Calculated properties

[r²SCAN] (331) Sc5O2 surface (C2/c, No. 15), outermost layer Sc5O2, subsurface Sc5O2: surface energy = 1.3 J/m²
[r²SCAN] TaRhCo4 (F-43m), Ni substituting for Co, 1 in 16: density of states within about 0.4 eV of the Fermi level = 0.991 states/eV per atom, spin polarisation near the Fermi level = -56.76 %, largest spin moment on one atom = 1.869 μB
[r²SCAN+rVV10] Ag3Br2Cl2 (P-1): electrons per atom (filled shells, Ag 4d) = 9.8, band centre from the Fermi level (filled shells, Ag 4d) = -2.85 eV, electrons per atom (filled shells, Br 4p) = 5.4, band centre from the Fermi level (filled shells, Br 4p) = -2.58 eV, electrons per atom (filled shells, Cl 3p) = 5.5, band centre from the Fermi level (filled shells, Cl 3p) = -3.31 eV
[PBE+D3] Bi2CdS4 (C2/m): lattice constant a = 13.021 Å, lattice constant b = 3.973 Å, lattice constant c = 14.512 Å, cell angle β = 116.73 degrees [lab value: a = 13.12, b = 3.986, c = 14.623 Å (single crystal, 296.2 K, single-crystal X-ray diffraction, on the paper's own axes)]
[AM05] CoV (Cmmm, No. 65): calculated band gap = 0.0 eV
[r²SCAN] K3ErSi3O10H2 (Pnma, No. 62), self-trapped hole: trapping energy = 1.16 eV, level above valence band = 3.04 eV, distortion energy = 1.88 eV
[r²SCAN] GaNi2 (C2/m, No. 12): shear modulus = 77.8 GPa, Young's modulus = 206 GPa, Poisson ratio = 0.32, density = 9.12 g/cm³, hydrostatic bulk modulus = 192 GPa, universal anisotropy index = 1.4
[r²SCAN + spin-orbit coupling] Pb3SnTe4 (P4/mmm), holes (remark: The undoped crystal's own electrons and holes change the coefficient by 10 μV/K or more up to 10¹⁹ per cm³ at 300 K, up to 10¹⁹ at 600 K and up to 10²⁰ at 900 K, and the second set's often at heavier doping and lower temperature too. Those values, of which some even have their sign reversed, hang on the gap, and on giving electrons and holes the same relaxation time. r2SCAN usually makes a gap too narrow. HSE06 gives these bands a gap of 0.06 eV): Seebeck coefficient at 300 K (doping 1e+18 per cm³) = 21 μV/K, Seebeck coefficient at 300 K (doping 1e+19 per cm³) = 121 μV/K, Seebeck coefficient at 300 K (doping 1e+20 per cm³) = 92 μV/K, Seebeck coefficient at 300 K (doping 1e+21 per cm³) = 37 μV/K
[r²SCAN] VNi2Ge (P4/mmm, No. 123): magnetisation = 0.59 T, spin polarisation at Fermi level = -7 %
[r²SCAN with the coupling to phonons] In2Y5O2 (Imma, No. 74): Sommerfeld coefficient γ in r2SCAN, with any correction for spin-orbit coupling = 12.27 mJ/(mol K²)
[r²SCAN] Zn17Yb2 (R-3m, No. 166): density = 8.21 g/cm³, energy above competing phases = 0 meV/atom, cohesive energy = 1.77 eV/atom, states at Fermi level = 0.45 per eV per atom
[HSE06 with r²SCAN's spin-orbit shift] GeS on SnSe2: calculated lower sheet's gap = 1.45 eV, calculated upper sheet's gap = 2.38 eV